Computed values

ScFe<sub>2</sub>CoC [P4/mmm, #123] by DFT-r2SCAN → Sc magnetic moment -0.10 μB, Co magnetic moment 1.44 μB
RhPtCu<sub>3</sub> [C2/m, #12] by DFT-r2SCAN → Rh magnetic moment 0.21 μB
MgTaNi<sub>14</sub> [P4/mmm, #123] by DFT-r2SCAN → Ta magnetic moment -0.11 μB
LaRhTiO<sub>6</sub> [C2, #5] by DFT-r2SCAN → Rh magnetic moment 0.85 μB
Cs<sub>2</sub>Y<sub>2</sub>PaS<sub>6</sub> [C2/m, #12] by r2SCAN+rVV10 → Pa magnetic moment 0.91 μB
AmTa2O7 [C2/m] by DFT-r2SCAN → Am magnetic moment 4.85 μB
FeNi12Ge3 [P4/mmm] by DFT-r2SCAN → Fe magnetic moment 3.24 μB
NiPtIrO<sub>6</sub> [P-31c, #163] by DFT-r2SCAN → Ni magnetic moment -1.49 μB, Pt magnetic moment 0.11 μB, Ir magnetic moment 0.90 μB, O magnetic moment 0.17 μB
Mg<sub>2</sub>NiCr<sub>3</sub>S<sub>8</sub> [R-3m, #166] by DFT-r2SCAN → Ni magnetic moment -0.82 μB, Cr magnetic moment 2.76 μB
CePuCl<sub>5</sub> [P2<sub>1</sub>/m, #11] by r2SCAN+rVV10 → Ce magnetic moment 1.17 μB, Pu magnetic moment 5.14 μB
RbTcH<sub>2</sub>Br<sub>8</sub> [C2/m, #12] by r2SCAN+rVV10 → Tc magnetic moment 1.83 μB
LiIn<sub>2</sub>CrBr<sub>6</sub> [P2<sub>1</sub>/c, #14] by r2SCAN+U+rVV10 → Cr magnetic moment 2.89 μB
CsCdNpI<sub>6</sub> [C2, #5] by r2SCAN+U → Np magnetic moment 3.87 μB
Ce6TaO12 [R-3] by r2SCAN+U → Ce magnetic moment 0.78 μB
SrCa<sub>2</sub>Zn [Cmcm, #63] by DFT-r2SCAN → Zn magnetic moment 0.15 μB
Hf<sub>3</sub>CoGa<sub>3</sub>Ge<sub>2</sub> [P-62m, #189] by DFT-r2SCAN → Hf magnetic moment 0.05 μB, Co magnetic moment 1.05 μB
CrSeS [P2<sub>1</sub>/m, #11] by r2SCAN+rVV10 → Cr magnetic moment 2.47 μB, Se magnetic moment -0.22 μB, S magnetic moment -0.18 μB
Ti<sub>3</sub>Fe<sub>8</sub>In [R3m, #160] by DFT-r2SCAN → In magnetic moment -0.08 μB
KAmSe<sub>4</sub> [P4/nbm, #125] by r2SCAN+rVV10 → Am magnetic moment 6.12 μB, Se magnetic moment -0.06 μB
FeRhPtGa [I-4m2, #119] by DFT-r2SCAN → Fe magnetic moment 3.37 μB, Rh magnetic moment 0.52 μB, Pt magnetic moment 0.25 μB
spinel manganese dioxide by r2SCAN+U → Mn magnetic moment 2.70 μB, O magnetic moment -0.04 μB; vs experiment: MnO2 (P42/mnm): ordered moment = 2.34 μB (for Mn)
Eu2FeH6 [Fm-3m] by DFT-r2SCAN → Eu magnetic moment 6.72 μB
EuCo<sub>2</sub>As<sub>2</sub> [I4/mmm, #139] by DFT-r2SCAN → Eu magnetic moment 6.76 μB, Co magnetic moment 0.93 μB; vs experiment: ordered moment = 7.26 μB (ThCr2Si2 type, single crystal, for Eu, 5 K, single-crystal neutron diffraction)
GdAu<sub>2</sub>Zn<sub>3</sub> [P6/mmm, #191] by DFT-r2SCAN → Gd magnetic moment 7.13 μB